First-principles data

Compound  Symmetry  Case  Method  Result  experiment
LiTl2RuCl6  P-3m1, No. 164  -  r²SCAN+rVV10  effective mass of electrons 4.40 m0  -
Ni8Li  I4/mmm, No. 139  -  HISS  net spin moment 0.75 Bohr magnetons per atom  -
Ba2YNbO6  I4/m  -  HSE06 hybrid DFT  theoretical energy gap 4.60 eV  Ba2YNbO6 (Fm-3m): band gap 3.8 eV (powder, diffuse reflectance)
beryllium diphosphide (BeP2)  C2/c, No. 15  Be 1s core level, reference: beryllium, in space group 194  r2SCAN meta-GGA  binding energy relative to the valence band maximum 111.08 eV; core-level binding energy shift -0.72 eV; initial-state component of the XPS chemical shift -0.93 eV; relaxation contribution to the binding energy shift 0.21 eV  -